Simulation summary

1. NiF (Cmmm): r2SCAN+U density 5.79 g cm⁻³, energy above the convex hull of competing phases 733 meV per atom
2. antifluorite Mg2Sn (Fm-3m), at 3 GPa: MACE-MPA-0 (machine-learned potential) mean atomic volume 24.4 A^3/atom; vs experiment: Mg2Sn (Fm-3m) at ambient pressure: volume = 25.80 Å³/atom (diffraction)
3. MnB2O4 (I-4): DFT-HSE06 maximum atomic magnetic moment μ_max 4.18 μB, Js 0.00 T, energetic preference for ferromagnetism over the lowest-lying alternative ordering -14 meV per magnetic atom
4. film of Ga18In18N36 with calcium impurities (thickness = 700 nm, host doping = 1 × 10¹⁷/cm³): VASP (PBE+U) Et − Ev 0.5029 eV, OCV 1.28 V, log10 of the dark current density -20.4 A/cm²
5. potassium sodium aluminum hydride (K2NaAlH5) (C2/m): DFT-r2SCAN calculated E_gap 0.35 eV
6. SnPS3 (R-3), 2D form, 2L: rev-vdW-DF2 cleaving energy 0.26 J/m2
7. Ag-In compound AgIn (P3m1): PW91 calculated E_gap 0.00 eV
8. Mg3TeS2 (Cc): r2SCAN+rVV10 density 2.85 g cm⁻³, atomisation energy per atom 3.76 eV atom⁻¹
9. CsCl-type MnNi: PBEsol+DMFT at 600 K with a fixed double counting magnetic-ion contribution to the states at the poorer edge of the DMFT gap (0 if there is no gap or a wide band sets it) 0.0 %, average long-lived magnetic moment of the Mn atoms from DMFT 3.6 μB
10. Cs4I3F (I-4m2): r2SCAN+rVV10 calculated E_gap 4.03 eV
11. Na-Rh-Sn compound NaRh6Sn4 (P-6m2): DFT-r2SCAN density 9.31 g cm⁻³, atomisation energy per atom 4.61 eV atom⁻¹, N(EF) 0.59 per eV per atom
12. copper hafnium fluoride (CuHfF6) (P-1), under +3% shear between [100] and [010]: DFT-PBEsol calculated E_gap 0.00 eV
13. rhodium disulfide (P4_2/mnm): DFT-PBE frequency of the lowest Γ-point optical mode (negative values denote imaginary frequencies) -142.6 cm⁻¹
14. wurtzite ZnS (P63mc), +3% biaxial strain in the (0001) plane: DFT-PBEsol mean atomic volume 20.0 A^3/atom; vs experiment: unstrained ZnS (P63mc): volume = 19.81 Å³/atom (diffraction)
15. sodium vanadium tungsten oxide (NaVW2O8) (P2): r2SCAN+U net magnetic moment μ 0.00 μB/atom
16. La-Pt-Au compound LaPt2Au3 (P6/mmm): DFT-r2SCAN density 15.51 g cm⁻³, energy above the convex hull of competing phases 72 meV per atom, atomisation energy per atom 4.89 eV atom⁻¹, N(EF) 0.22 per eV per atom